Computed values

We ran r²SCAN+rVV10 on BaFe2Se3 (space group Pmc21) (at 300 K) and found that its cutoff frequency for 50% of the phonon heat transport is 38 cm^-1 and its cutoff frequency for 90% of the phonon heat transport is 196 cm^-1.

We ran r2SCAN on Ca2PdGe2 (space group C2/m) and found that its V/N is 21.8 Å3/atom.

When P at the Si position (PSi) in Tb3CuSiSe7 (space group P63) (growth conditions giving the lowest defect formation energy) is calculated with r²SCAN with HSE06 band edges, the formation energy in the +1 charge state with the Fermi level at the valence band maximum is -0.59 eV, the formation energy in the 0 charge state with the Fermi level at the valence band maximum is 1.04 eV and the formation energy in the -1 charge state with the Fermi level at the valence band maximum is 2.73 eV.

When Ag2Al13 (space group P-1) is calculated with r2SCAN, the modulus of rigidity (G) is 35.5 GPa, the E is 94.7 GPa, the ν is 0.33, the theoretical density is 3.87 g/cm³, the bulk modulus is 93.8 GPa and the universal anisotropic index is 0.05.

We ran HSE06 on TaNbSe4 (space group P-6m2) and found that its calculated VBM–CBM gap is 0.43 eV.

We ran r²SCAN+rVV10 on CsCa4Hg2TlC16 (space group P-3m1) and found that its V/N is 16.2 Å3/atom.

We ran r2SCAN on Ta7B4C4 (space group Immm) and found that its lightness (L*) is 79, its CIELAB a* (+ red, − green) is -2, its b* (CIELAB color) is 0.00 and its chroma C* is 2.

We ran PBEsol on Ca4BiTe2Br (space group I4/mmm) and found that its V/N is 31.0 Å3/atom.

We ran r²SCAN+rVV10 on the pyrite-type PdSb2(110)/rhombohedral RbHoSe2(10-14) interface and found that its closest atomic contact across the interface is 2.59 Å and its interface dipole barrier is 1.16 eV.

We ran PET-OMat-S (machine-learned potential) on zinc-blende BeSe (space group F-43m) (+1.5% shear strain between [001] and [110]) and found that its E(ε) − E(0) is 0.774 meV per atom and its shearing stress is 0.974 GPa.

We ran r2SCAN on Li2CaOsO6 (space group P21/c) and found that its avg. Bader vol. (Li) is 3.2 Å3, its avg. Bader vol. (Ca) is 11.8 Å3, its avg. Bader vol. (Os) is 8.7 Å3 and its avg. Bader vol. (O) is 13.9 Å3.

We ran r²SCAN+rVV10 on PbThI6 (space group P-31c) and found that its E_hull is 49 meV per atom, its cohesive energy is 3.38 eV atom⁻¹, its theoretical density is 5.62 g/cm³ and its DFT+SOC formation energy is -1.070 eV atom⁻¹.

When Hf2AuSi2 (space group P4/mbm) is calculated with LDA, the density of states within about 0.4 eV of the Fermi energy is 0.395 states/eV per atom.

When RbSmP4O12 (space group C2/c) (at 300 kelvin) is calculated with r2SCAN, the percentage ratio of third-order to harmonic forces under classical thermal sampling is 13, the % of heat-carrying phonon scattering from 4ph processes is 16 and the percentage of lattice thermal conductivity from wave-like tunnelling is 25.

When CaGa4P4S (space group R3m) is calculated with PET-MAD-S 1.6 (machine-learned potential), the lowest q = 0 optical phonon frequency ν_opt (minus sign if imaginary) is -27.89 cm^-1.

When PtCoSi4 (space group R-3m) is calculated with AM05, the density of states within about 0.4 eV of the Fermi energy is 0.225 states/eV per atom.

When Y3MnO7 (space group C2221) is calculated with r²SCAN+U, the calculated smallest direct band-gap energy E_g,dir is 0.48 eV.

When ZrIn5 (space group Cm) is calculated with r2SCAN, the nearest-neighbour spacing d(In–In) is 3.06 Å and the nearest-neighbour bond length d(Zr–In) is 3.10 Å.

We ran r²SCAN with spin–orbit coupling on valence-band holes in BiRuTe (space group P21/c) (remark: The undoped crystal's own electrons and holes change the coefficient by 10 μV/K or more up to 10¹⁹ per cm³ at 600 K and up to 10²⁰ at 900 K, and the second set's often at heavier doping and lower temperature too. Those values, of which some even have their sign reversed, hang on the gap, and on giving electrons and holes the same relaxation time. r2SCAN usually makes a gap too narrow. HSE06 gives these bands a gap of 0.76 eV) and found that its thermopower at 900 K for a doping level of 1e+18 cm⁻³ is -54 uV/K, its thermopower at 900 K for a doping level of 1e+19 cm⁻³ is 31 uV/K, its thermopower at 900 K for a doping level of 1e+20 cm⁻³ is 274 uV/K and its thermopower at 900 K for a doping level of 1e+21 cm⁻³ is 146 uV/K.

When Na3OsO5 (space group P3121) is calculated with r2SCAN, the m*_DOS (electrons) is 18 m_0, the effective density of states for electrons at T = 300 K is 1.9e+21 cm^-3, the spacing of the two lowest conduction bands in the spin channel of the CBM is 0.00 eV, the hole eff. mass is 43 m_0, the m_dh* is 18 m_0 and the N_V (300 K) is 1.9e+21 cm^-3.

When ZnScGaO4 (space group R3m) is calculated with r²SCAN, quasi-harmonic to first order, the direction-averaged linear expansion coefficient α_L(300 K) computed with the r2SCAN functional is 5.4 10⁻⁶/K, the average linear thermal expansion coefficient from 300 to 1000 K calculated with r2SCAN is 7.0 10⁻⁶/K, the r2SCAN-calculated mean Grüneisen constant at 300 K is 1.05 and the constant-volume thermal pressure coefficient at 300 K from the r2SCAN functional is 2.95 MPa/K.

When CoB2O4 (space group C2/c) is calculated with r²SCAN+U, the E_hull is 47 meV per atom and the theoretical density is 4.35 g/cm³.

We ran r²SCAN+rVV10 shifted to the HSE06 gap on AcSeI (space group P4/nmm) and found that its n_o(589 nm) is 2.43 and its n_c(589 nm) is 2.35.

We ran r²SCAN shifted to the HSE06 gap on BaAg6F12 (space group R-3m) and found that its photon energy hν at the 10 per micron onset of direct absorption is 0.58 eV and its ideal solar cell efficiency η (thickness L = 0.5 μm, direct absorption) is 14.9 %.

We ran r2SCAN on CdUO4 (space group R-3m) and found that its static ε_r is 21.6.

We ran r2SCAN on CaGeN2 (space group Pca21) and found that its ε_∞ is 5.07, its min. optical phonon freq. (Γ point) is 127 cm^-1 and its frequency of the highest optical mode at the Γ point (LO–TO splitting included) is 845 cm^-1.

Experiment gives SiO2 (P42/mnm) an optical gap of 8.75 eV (single crystal, 290 K, optical absorption threshold). We ran HSE06 on SiO2 (space group P21) and found that its calculated minimum direct energy gap is 7.404 eV.

When Cr2Co21B6 (space group Fm-3m) is calculated with r²SCAN with spin–orbit coupling, the orbital magnetic moment of chromium with spins along the a axis is 0.002 μB.

When Pb2V5O12 (space group P2/c) is calculated with r²SCAN+U, the m*_DOS (electrons) is 9.6 m_0, the effective density of states for electrons at T = 300 K is 7.5e+20 cm^-3, the spacing of the two lowest conduction bands in the spin channel of the CBM is 0.00 eV, the hole eff. mass is 8.0 m_0, the m_dh* is 5.6 m_0 and the N_V (300 K) is 3.3e+20 cm^-3.

We ran r2SCAN on Sr2Bi2O2Se3 (space group C2/m) and found that its electron effective mass m* is 0.37 m_0.

When Ag4ZnGa (space group Pnma) is calculated with r2SCAN, the V/N is 16.4 Å3/atom.

We ran r2SCAN on cubic Laves phase GdAl2 and found that its lightness (L*) is 80, its CIELAB a* (+ red, − green) is 1, its b* (CIELAB color) is 1 and its chroma C* is 2.